First-principles data

At the DSH level, BaIn2O4 (#227) (at a pressure of 6 GPa) shows a calculated direct gap Eg,dir of 4.710 eV. In experiments on BaIn2O4 (monoclinic, P21/c) at ambient pressure, the band gap is 2.8 eV (powder, diffuse reflectance).
According to DFT (LDA), InGaS2Se (Cmc21) (-0.75% uniaxial strain along [010]) has a calculated direct gap Eg,dir of 1.381 eV.
At the DFT-HSE06 level, SrHfO3 (#63) shows a calculated direct gap Eg,dir of 4.815 eV. Experiment gives SrHfO3 (Pnma) a band gap of 6.1 eV (film, spectroscopic ellipsometry).
According to PBEsol+U, NaLuTe2 (#166) has a calculated direct gap Eg,dir of 2.218 eV.
At the DFT (LDA) level, alpha-As2Te3 ((001) biaxial strain, ε = +2%) shows a calculated direct gap Eg,dir of 0.335 eV. Experiment gives unstrained As2Te3 (C2/m) a band gap of 1.0 eV (298 K).
According to PBE0, BaSrTl2I6 (#146) has a calculated direct gap Eg,dir of 5.043 eV and a median of the energy distribution of optical transitions of 7.396 eV.
According to WC, CsBrF2 (#58) ((010) biaxial strain, ε = +1%) has a calculated direct gap Eg,dir of 3.529 eV.
According to DFT-PBEsol, Ba2Ta2O7 (#12) has a calculated direct gap Eg,dir of 4.450 eV.
According to evGW0@r²SCAN, C3HClTe3 (#14) has a calculated direct gap Eg,dir of 2.046 eV.
According to GW (G₀W₀@HSE06), Cs2TaOBr5 (#107) has a calculated direct gap Eg,dir of 4.956 eV.
At the DFT-r2SCAN level, a (11-20)-oriented surface of SrAlSiH (#156) (d_slab = 16.8 Å) shows a calculated direct gap Eg,dir of 1.254 eV.
According to DSH, NaZnSH (#166) (in the NaZnSeH lattice) has a calculated direct gap Eg,dir of 4.360 eV.